According to SevenNet-0+D3(BJ) (machine-learned potential), TlNbO4 (space group P2/c) has a volume of 13 Å³ per atom.
According to PET-OMat-S (machine-learned potential), Ir4Mg3In5 (space group P-43m) has a bulk modulus of 92 GPa.
At the r2SCAN + spin-orbit coupling level, n-type conduction in monoclinic Ti2HfMg3N6 (space group C2/m, No. 12) (remark: The undoped crystal's own electrons and holes change the coefficient by 10 μV/K or more up to 10¹⁸ per cm³ at 900 K, and the second set's often at heavier doping and lower temperature too. Those values hang on the gap, and on giving electrons and holes the same relaxation time. r2SCAN usually makes a gap too narrow. HSE06 gives these bands a gap of 1.49 eV) shows a Seebeck coefficient at 600 K (doping 1e+18 per cm³) of -612 μV/K, a Seebeck coefficient at 600 K (doping 1e+19 per cm³) of -415 μV/K, a Seebeck coefficient at 600 K (doping 1e+20 per cm³) of -225 μV/K and a Seebeck coefficient at 600 K (doping 1e+21 per cm³) of -77 μV/K.
At the HSE06 + spin-orbit coupling level, n-type conduction in orthorhombic MgLiN (space group Pnma, No. 62) shows a highest power factor over relaxation time (300 K) of 9.3 ×10¹⁰ W/(m K² s), a highest power factor over relaxation time (600 K) of 28 ×10¹⁰ W/(m K² s) and a highest power factor over relaxation time (900 K) of 51 ×10¹⁰ W/(m K² s).
At the HSE06 level, tetragonal ZnPdLaSi2 (space group I-4m2, No. 119) shows a bulk modulus of 112 GPa.
At the revPBE0 level, α-BeO shows a theoretical band gap of 10.3 eV. As measured, BeO (P63mc) has a band gap of 10.6 eV.
According to r2SCAN+rVV10, Ca6Se5S (space group C2/m) has a bulk over shear modulus of 1.44, a longitudinal sound speed of 5.39 km/s, a transverse sound speed of 3.24 km/s, a mean sound speed of 3.58 km/s, a Debye temperature of 363 K and a minimum lattice thermal conductivity of 0.77 W/(m K).
According to r2SCAN+rVV10, rhombohedral ScI3 (space group R-3, No. 148) has a formation energy of -1.4 eV per atom. In experiments on it, the formation enthalpy is -552 kJ/mol (FeCl3 type, 298 K).
According to r2SCAN, hexagonal NbK2H6 (space group P-62m, No. 189) has a magnetic moment of 0.0 μB per atom.
At the HSE06 level, Ni4N (space group Pm-3m) (+2.4% biaxial strain in the (001) plane) (remark: doubtful) shows a mean in-plane stress, positive in tension of 6.730 GPa.
At the r2SCAN+rVV10 level, bilayer ZrCl2 shows a work of separation of 0.252 J/m², a shear stiffness of 13.2 GPa/nm and a gap between the layers' outermost nuclei of 3.052 Å.
According to r2SCAN with hybrid band edges, a GaN channel with an Al2Si2O7 dielectric (remark: a learned potential made the glass) has a hole barrier of 1.68 eV.
At the r2SCAN level, trigonal V10Ge7 (space group P-31m, No. 162) shows a resistivity times mean free path along worst axis of 26.7 ×10⁻¹⁶ Ω m² and a spin polarisation of current of -8 %.
According to HSE06, rhombohedral SnInTe (space group R-3m, No. 166) has a theoretical band gap of 0.3 eV.
At the r2SCAN with HSE06 band edges level, Mg on Sb's site in Sb2O3 (space group Pccn) (in the growth that favours it most) (remark: further charges may be stable) shows a formation energy with Fermi level in mid gap of 1.22 eV.
According to r2SCAN+U, trigonal VMnAsO6 (space group P-31c, No. 163) has a magnetic moment of 0.6 μB per atom.
According to r2SCAN, orthorhombic SnCoTi (space group Pnma, No. 62) has a bulk modulus of 113 GPa.
According to r2SCAN+rVV10 shifted to the HSE06 gap, LiInP2Se6 (space group C2) has a theoretical onset above band gap of 0.73 eV, an onset of direct absorption at 10 per μm of 3.16 eV, a direct absorption at 589 nm of 0.00 per μm and an efficiency of an ideal solar cell 0.5 μm thick by direct absorption of 7.8 %.
According to r2SCAN with HSE06 band edges, a Mo-on-vanadium substitution in alpha-V2Mg2O7 (4e (0.36, 0.74, 0.03)) (remark: further charges may be stable) has a unpaired electrons (charge +1) of 0.00 and a unpaired electrons (charge 0) of 1.
According to PBEsol+DMFT at 600 K with a fixed double counting, rhombohedral PtFe4 (space group R-3m, No. 166) (double counting: fixed, bands: pbesol, kelvin: 600) has a magnetic ions' share of the states at the poorer edge of the gap by DMFT, taken as 0 if there is no gap or a wide band sets it of 0.00 % and a mean lasting moment of the Fe atoms by DMFT of 2.30 μB.
At the r2SCAN+U shifted to the HSE06 gap level, tetragonal BaMn2P2O8 (space group I4_1/acd, No. 142) shows a refractive index at 589 nm (across c) of 1.78 and a refractive index at 589 nm (along c) of 1.76.
According to r2SCAN, orthorhombic Sc2MgSe3 (space group Immm, No. 71) has a field gradient Vzz (Mg) of -0.09 ×10²¹ V/m², a field gradient's asymmetry (Mg) of 0.97, a quadrupole coupling size (Mg) of 0.443 MHz, a highest NQR line (Mg) of 0.118 MHz, a field gradient Vzz (Sc) of 0.32 ×10²¹ V/m² and a field gradient's asymmetry (Sc) of 0.94.
At the r2SCAN level, monoclinic Pd2IrLa8 (space group C2/m, No. 12) shows a net spin moment (with spin-orbit coupling) of 1.33 μB per formula unit.
According to MACE-MPA-0 (machine-learned potential), cubic Pd2LaSb (space group Fm-3m, No. 225) (remark: without LO-TO splitting) has a highest zone-center phonon of 119 cm⁻¹.
At the HSE06 level, trigonal Al3Sr3Ge2SbO14 (space group P321, No. 150) shows a theoretical least direct gap of 5.55 eV, a theoretical band gap with spin-orbit coupling of 5.46 eV and a theoretical least direct gap with spin-orbit coupling of 5.55 eV.
According to r2SCAN+rVV10, tetragonal BaAs2F12(001) surface (space group P-4m2, No. 115) has a surface semilocal electron affinity of 4.33 eV and a surface semilocal ionisation energy of 11.00 eV.
According to r2SCAN, orthorhombic InRhCa (space group Pnma, No. 62) has a rms displacement along one axis at 298 K (Ca) of 0.104 Å, a rms displacement along one axis at 298 K (Rh) of 0.102 Å and a rms displacement along one axis at 298 K (In) of 0.096 Å.
According to r2SCAN, orthorhombic MnCu2SiSe4 (space group Pmn2_1, No. 31) has a bulk modulus of 67 GPa.
According to HSE06, tetragonal GaZn2NaTe4 (space group I-42m, No. 121) has a theoretical band gap of 1.9 eV.
According to revTPSS, orthorhombic SiS2 (remark: it relaxed far from the starting structure) has a formation energy of -0.7 eV per atom. In the lab, it shows a formation enthalpy of -250 kJ/mol (298 K, thermochemical tables).
At the r2SCAN shifted to the HSE06 gap level, tetragonal YPmNa2F8 (space group I-4m2, No. 119) shows a refractive index at 589 nm (across c) of 1.47 and a refractive index at 589 nm (along c) of 1.48.
At the r2SCAN level, Y7SiS5 (space group Cmcm) shows a nearest neighbours (Y–S) of 2.69 Å and a nearest neighbours (Y–Si) of 2.86 Å.